Calculated properties

## dirhodium trioxide(II)
r2SCAN meta-GGA results
ρ: 8.31 g/cc
ΔE vs. competing phases: -33 meV atom⁻¹
atomisation energy per atom: 4.77 eV per atom
experimental value: density = 8.36 g/cm³ (II, orthorhombic Pbna, 298 K, X-ray density)

## MoGe (space group P6̄m2, No. 187)
DFT (PBEsol) results
V/N: 15.5 Å^3/atom

## Y4Sn3 (space group I-43d)
r2SCAN meta-GGA results
calculated energy band gap: 0.00 eV

## Ge₂STe (space group R3m, No. 160)
GLLB-SC results
remark: doubtful
directionally averaged hole effective mass (harmonic mean): 0.231 m₀

## PbCu(AsO₄)(OH) (space group Pnma, No. 62)
r2SCAN meta-GGA results
ρ: 6.56 g/cc
ΔE vs. competing phases: 3 meV atom⁻¹
atomisation energy per atom: 4.14 eV per atom
experimental value: density = 6.4 g/cm³ (duftite-α, measured specific gravity, natural mineral)

## OsSb2 (space group Pnnm)
DFT (PBEsol) results
calculated energy band gap: 0.31 eV
experimental value: optical gap = 0.21 eV (at 298 K, by diffuse reflectance)

## AuSc₂GeTe₅ (space group P2/m, No. 10)
r2SCAN+rVV10 results
V/N: 30.6 Å^3/atom

## Rb₂LiAlCl₆ (space group Fm3̄m, No. 225)
DFT-LDA results
attenuation length at a wavelength of 30.4 nm from time-dependent DFT: 96.6 nm
attenuation length at a wavelength of 58.4 nm from time-dependent DFT: 8.4 nm
TDDFT reflectance at 30.4 nm: 0.52 %
TDDFT reflectance at 58.4 nm: 12.4 %
ratio of the absorption depth at 30.4 nm to that at 58.4 nm: 11.6

## K₂BeZnP₂ (space group P6̄m2, No. 187)
r2SCAN+rVV10 results
ρ: 2.65 g/cc
atomisation energy per atom: 2.95 eV per atom

## Cu2InCrSe4 (space group Pm)
r2SCAN meta-GGA results
largest site-resolved magnetic moment: 3.07 μB
saturation magnetisation μ_0M_s: 0.00 T
energy advantage of parallel spin alignment over the best alternative arrangement: -14 meV per magnetic atom

## Bi2Si2O7 (space group C2/m)
HSE06 hybrid DFT results
heat of formation: -2.10 eV per atom

## CaWO4 (space group I41/amd)
HSE06 hybrid DFT results
calculated minimum vertical gap between the valence and conduction bands: 6.02 eV